r2SCAN run on InAl2CrS6 (C2/c, no. 15) finished: root-mean-square displacement of In along one axis at 0 K = 0.040 Å, root-mean-square displacement of Al along one axis at 0 K = 0.051 Å, root-mean-square displacement of Cr along one axis at 0 K = 0.042 Å, root-mean-square displacement of S along one axis at 0 K = 0.052 Å
r2SCAN run on ZrTi4Co5 (P4/mmm, no. 123) finished: optical dielectric constant (real part, 633 nm) = 12, imaginary part of the dielectric function at 633 nm = 19
r2SCAN run on MoCr2Ge (P42/mmc, no. 131) finished: unscreened Drude plasma frequency ħω_p = 3.75 eV, lowest plasmon excitation energy = 20.37 eV, fraction of incident sunlight absorbed by an opaque specimen = 41 %, T_vis of a 10 nm film = 18 %, ⟨ε2^inter⟩ (800–2500 nm) = 39
MACE-MPA-0 (machine-learned potential) run on Pt2CoAl (P4/mmm, no. 123) finished: lowest Γ-point phonon frequency excluding acoustic modes (imaginary reported as negative) = 80.26 cm-1
MACE-MPA-0 (machine-learned potential) run on ZrWAlC (P-3m1, no. 164) finished: lowest Γ-point phonon frequency excluding acoustic modes (imaginary reported as negative) = 57.65 cm-1
r2SCAN+rVV10 with HSE06 band edges run on CuAlTe2 (I-42d), F on Te's site, in the growth that favours it most finished: defect formation energy at the valence band maximum (q = +1) = 1.93 eV, defect formation energy at the valence band maximum (q = 0) = 3.16 eV, defect formation energy at the valence band maximum (q = -1) = 4.12 eV, defect formation energy at the valence band maximum (q = -2) = 6.03 eV, defect formation energy at the valence band maximum (q = -3) = 8.14 eV
r2SCAN run on CaIn3Ge4 (P-3m1, no. 164) finished: mass density = 5.40 g/cc, formation energy with respect to competing phases = 89 meV per atom, E_coh per atom = 3.24 eV atom⁻¹, density of states at the Fermi level = 0.22 per eV per atom
r2SCAN+rVV10 run on C12H9NO3 (P-1, no. 2) finished: ΔE_hull = 474 meV per atom, E_coh per atom = 5.05 eV atom⁻¹, mass density = 1.46 g/cc
r2SCAN run on MoIr5 (Cmmm) finished: mass density = 20.36 g/cc, average nearest-neighbor distance ⟨dNN⟩ = 2.689 Å, a = 3.859 Å, lattice parameter b = 11.54 Å, c-axis length = 3.874 Å, mean distance d_avg of the 12 nearest atoms from the Mo site = 2.710 Å
r2SCAN run on In(SeO3)F (P21/m, no. 11) finished: main component Vzz of the EFG tensor at F = 13.0 ×10²¹ V/m², quadrupole asymmetry parameter for fluorine = 0.07
r2SCAN run on EuB2H6 (C2/m, no. 12) finished: depth of the opposite-spin VBM below the overall VBM = 2.78 eV, E_CBM(opposite spin) − E_CBM = 0.60 eV
r2SCAN run on S in place of Si at the interface of NiSi2(111) on Si(111), type A, 1.95×10¹⁴ per cm² (remark: a lone dopant may differ; an idealized interface; this method failed its lab check) finished: dopant energy on the Si sublattice deep inside NiSi2, relative to the primary interface site = 1.12 eV
PET-OMat-S+D3(BJ) (machine-learned potential) run on Bi4Se4I3Cl (Cm) (remark: without LO-TO splitting) finished: ω_max(Γ) = 187 cm-1
r2SCAN+rVV10 run on amorphous silicon aluminum calcium oxynitride (Si0.41Al0.38Ca0.21O0.64N0.64) (remark: a learned potential made the glass) finished: ⟨Z*⟩ of Al = 2.69 e, ⟨Z*⟩ of Ca = 2.42 e, ⟨Z*⟩ of N = -2.33 e, ⟨Z*⟩ of O = -2.01 e, ⟨Z*⟩ of Si = 3.05 e
r2SCAN run on Eu2GeB2O8 (Pbcn, no. 60) finished: G-modulus = 72.4 GPa, E = 184 GPa, negative ratio of transverse to axial strain = 0.27, mass density = 6.16 g/cc, bulk modulus (K) = 128 GPa, AU = 0.21
r2SCAN run on Ta4AuGaC2 (P-6m2, no. 187) finished: interband contribution to ε2 at 0.5 eV = 32, interband contribution to ε2 at 0.75 eV = 41, interband contribution to ε2 at 1 eV = 44, interband contribution to ε2 at 1.25 eV = 35, interband contribution to ε2 at 1.5 eV = 28, interband contribution to ε2 at 2 eV = 21
LAK run on Ta6PdGa (Pm-3, no. 200) (remark: doubtful: it includes the strain energy of another functional's geometry) finished: ΔEf = -0.09 eV atom⁻¹
r2SCAN+U run on Ca3Mn2O7 (Cmcm) finished: electron mass parallel to the b-axis = 0.34 m₀, effective electron mass in the c direction = 0.41 m₀
r2SCAN run on Sc4O4Se3 (Amm2, no. 38) finished: volume = 15.3 Å³ per atom
PBEsol run on Ruddlesden–Popper Sr3Ti2O7, biaxial ε∥ = -0.8%, (001) plane finished: volume = 12.6 Å³ per atom; vs lab value: unstrained Sr3Ti2O7 (I4/mmm): volume 12.92 Å³/atom (diffraction)
r2SCAN run on CoZn5 (Cmmm, no. 65) finished: B0 = 111 GPa
r2SCAN+rVV10 run on Mg (0001)/Ta2AlC (0001) junction finished: work of separation = 3.40 J m-2, shortest film–substrate distance = 3.01 Å, Φ(Mg) − Φ(Ta2AlC) = -1.28 eV
r2SCAN run on Au2SnO3 (P212121) finished: mass density = 9.90 g/cc, formation energy with respect to competing phases = 370 meV per atom, E_coh per atom = 3.67 eV atom⁻¹
r2SCAN run on CdPbGe2P4 (I-4, no. 82) finished: volume = 24.0 Å³ per atom
r2SCAN run on KPtN (P42/mmc, no. 131) finished: ΔEf = -0.19 eV atom⁻¹
MACE-MPA-0 (machine-learned potential) run on zinc pyroarsenate (P-1, no. 2) finished: lowest Γ-point phonon frequency excluding acoustic modes (imaginary reported as negative) = 57.73 cm-1
r2SCAN+rVV10 run on C16H14BrCuN2O (P-1, no. 2) finished: conduction-band effective mass = 5.20 m₀
spline MEAM (force field) run on tungsten (Pm-3n, no. 223), biaxial ε∥ = -0.75%, (001) plane finished: ΔE vs. the undeformed cell = 3.951 meV per atom, half-trace of the in-plane stress tensor (compression negative) = -5.395 GPa
r2SCAN + SOC run on MnNiZn (Imm2) finished: spin magnetization = 1.31 T
r2SCAN run on Ti3In2Al (P4/mmm) finished: plasma frequency ωp = 3.26 eV, RMS Fermi velocity = 3.68 ×10⁵ m/s, product of electrical resistivity ρ and carrier mean free path λ = 18.2 ×10⁻¹⁶ Ω m², min. plasma freq. = 1.29 eV, ωp,max = 3.89 eV, product of resistivity and electron mean free path along the most favourable axis = 12.9 ×10⁻¹⁶ Ω m²
r2SCAN with HSE06 band edges run on Mg2Si2As3P (C2), O on P's site, in the growth that favours it most finished: defect formation energy E^f for a mid-gap Fermi level = 2.21 eV
r2SCAN+U+rVV10 shifted to the HSE06 gap run on KAg2VBr6 (P1) finished: static refractive index n(0) = 2.07, clamped-ion dielectric permittivity ε(∞) = 4.27, refractive index n (λ = 589 nm) = 2.07, birefringence Δn at long wavelengths = 0.065, Δn at 589 nm = 0.227, direct-transition absorption onset at α = 1 × 10⁴ cm⁻¹ = 1.78 eV